Computed values

When Mn(SO4)2 [C2/m] is calculated with r2SCAN+U+rVV10, the S quadrupolar coupling magnitude is 8.66 MHz and the highest-frequency S NQR line is 4.33 MHz.

We ran DFT (r2SCAN) on Ag<sub>4</sub>GeO<sub>4</sub> [P-1] and found that its mean atomic volume is 14.6 Å3/atom. Measurements on it find a volume of 14.52 Å³/atom (diffraction).

When Sc2Pt9Au [P4/mmm] is calculated with DFT (r2SCAN), the minimum Sc–Pt interatomic distance is 2.77 Å, the minimum Pt–Au interatomic distance is 2.80 Å and the shortest Pt–Pt distance is 2.80 Å.

When Ag-site Yb in AgZn<sub>2</sub>AlS<sub>4</sub> [I-42m] (Δμ at the growth limit of lowest defect ΔH<sub>f</sub>) is calculated with r2SCAN with HSE06 band edges, the ΔH<sub>f</sub> (E<sub>F</sub> = E<sub>VBM</sub> + E<sub>g</sub>/2) is 1.30 eV.

We ran DFT (r2SCAN) on YNiCuIn [F-43m] and found that its imaginary dielectric function ε<sub>2</sub> (interband only) at 0.5 eV is 83, its imaginary dielectric function ε<sub>2</sub> (interband only) at 0.75 eV is 47, its imaginary dielectric function ε<sub>2</sub> (interband only) at 1 eV is 30, its imaginary dielectric function ε<sub>2</sub> (interband only) at 1.25 eV is 20, its imaginary dielectric function ε<sub>2</sub> (interband only) at 1.5 eV is 20 and its imaginary dielectric function ε<sub>2</sub> (interband only) at 2 eV is 12.

We ran DFT (r2SCAN) on Ca<sub>4</sub>O<sub>3</sub> [R-3m] and found that its calculated electronic band gap is 0.00 eV.

We ran DFT (PBEsol) on Al<sub>8</sub>P<sub>2</sub>As<sub>4</sub>BiSb [I-42m] (at the lattice parameters of Ga<sub>8</sub>P<sub>2</sub>As<sub>4</sub>BiSb) and found that its calculated E<sub>g</sub> (direct) is 0.770 eV.

When In<sub>3</sub>SbO<sub>6</sub> [R-3] is calculated with DFT (r2SCAN), the incompressibility is 152 GPa.

We ran r2SCAN+rVV10 on Fr<sub>2</sub>GeSe<sub>4</sub> [C2/m] and found that its Ge-site V<sub>zz</sub> is -8.42 ×10²¹ V/m², its EFG asymmetry parameter η at the Ge site is 0.31, its Ge quadrupolar coupling magnitude is 39.9 MHz and its highest-frequency Ge NQR line is 6.60 MHz.

We ran DFT (r2SCAN) on Sc<sub>2</sub>FeNiGa<sub>4</sub> [Amm2] and found that its Sc 3d orbital occupancy per atom is 1.9, its Sc 3d-band center vs. E<sub>F</sub> (occupied states) is -1.96 eV, its Fe 3d orbital occupancy per atom is 6.8, its Fe 3d-band center vs. E<sub>F</sub> (occupied states) is -2.40 eV, its Ni 3d orbital occupancy per atom is 8.9 and its Ni 3d-band center vs. E<sub>F</sub> (occupied states) is -2.03 eV.

When Heusler Cu2TiIn [Fm-3m] is calculated with DFT (r2SCAN), the λ<sub>ep</sub> is 0.28, the share of the total EPC constant due to the three lowest-frequency phonon branches is 46 %, the SC transition temperature (Tc) is 0.00 K, the superconducting critical temperature T<sub>c</sub> (anisotropic calculation) is 0.00 K, the renormalized Sommerfeld coefficient γ<sub>0</sub>(1 + λ<sub>ep</sub>) is 5.5 mJ/(K² mol of formula units) and the total density of states at E<sub>F</sub> (spin up + spin down) is 0.46 per eV per atom.

We ran r2SCAN with spin–orbit coupling on ThCo<sub>2</sub>Ge<sub>2</sub> [I4/mmm] and found that its net spin magnetization is 0.24 T.

When Ba<sub>3</sub>FeSb<sub>2</sub>O<sub>9</sub> [C2/m] is calculated with r2SCAN+U, the Fe-site V<sub>zz</sub> is 16.2 ×10²¹ V/m², the EFG asymmetry parameter η at the Fe site is 0.08, the Sb-site V<sub>zz</sub> is 4.67 ×10²¹ V/m², the EFG asymmetry parameter η at the Sb site is 0.52, the Sb quadrupolar coupling magnitude is 61.3 MHz and the highest-frequency Sb NQR line is 17.6 MHz.

When MgGa [Pmma] is calculated with DFT (r2SCAN), the Ga 4s orbital occupancy per atom is 1.5, the Ga 4s-band center vs. E<sub>F</sub> (occupied states) is -5.98 eV, the Ga 4p orbital occupancy per atom is 2.8 and the Ga 4p-band center vs. E<sub>F</sub> (occupied states) is -3.13 eV.

When Ag<sub>3</sub>TaSSe<sub>3</sub> [R3m] is calculated with PET-MAD-S 1.6+D3(BJ) (machine-learned potential) (remark: without LO-TO splitting), the highest phonon wavenumber at q = 0 (without LO–TO splitting) is 380 cm^-1.

When La<sub>3</sub>CoGe<sub>3</sub> [Imm2] is calculated with DFT (r2SCAN), the shear modulus μ is 32 GPa and the Young's modulus (Y) is 82 GPa.

We ran MACE-MPA-0 (machine-learned potential) on Hf<sub>5</sub>TeSe<sub>7</sub> [Cm] and found that its transverse sound velocity v<sub>t</sub> of the polycrystalline aggregate is 1.991 km s⁻¹ and its Debye temperature from elastic constants is 227.2 K.

We ran DFT (r2SCAN) on kesterite-type Cu<sub>2</sub>ZnGeTe<sub>4</sub> (ε<sub>biax</sub> = +1% in the (110) plane, all other strains zero) and found that its E<sub>strained</sub> − E<sub>unstrained</sub> is 2.130 meV per atom and its direction-averaged in-plane stress σ<sub>ip</sub> (positive for tension) is 1.227 GPa.

When Ra<sub>3</sub>SrS<sub>4</sub> [Cmmm] is calculated with r2SCAN with spin–orbit coupling, the Δ<sub>SO</sub> is 0.58 eV, the energy separation of the spin-split valence bands is 0.00 meV, the spin-splitting coefficient α<sub>VB</sub> is 0.00 eV Å, the conduction band spin-splitting energy is 0.00 meV and the conduction-band spin-splitting coefficient α is 0.00 eV Å.

When CaNiF<sub>6</sub> [R-3] (absolute temperature 300 K) is calculated with r2SCAN+U, the cubic force at classical thermal amplitudes (% of harmonic) is 16, the % of heat-carrying phonon scattering from 4ph processes is 41 and the percentage of lattice thermal conductivity from wave-like tunnelling is 28.

We ran r2SCAN+rVV10 on PtPSe4 [C2/m, No. 12] and found that its average Bader charge of Pt is 0.18 e, its average Bader charge of P is 0.47 e and its average Bader charge of Se is -0.16 e.

We ran r2SCAN+U on Rb<sub>2</sub>MnTeO<sub>6</sub> [P-31c] and found that its absolute local spin moment on Mn including SOC is 2.69 Bohr magnetons.

We ran r2SCAN+rVV10 on a-Ge<sub>38</sub>Se<sub>34</sub>S<sub>28</sub> (remark: a learned potential made the glass) and found that its harmonic specific heat at 500 K is 0.381 J/(g K) and its harmonic specific heat at 600 K is 0.385 J/(g K).

We ran r2SCAN+U on CaVF<sub>4</sub> [I4<sub>1</sub>md] and found that its one-dimensional rms displacement of Ca atoms at 0 K is 0.049 Å, its one-dimensional rms displacement of V atoms at 0 K is 0.043 Å and its one-dimensional rms displacement of F atoms at 0 K is 0.067 Å.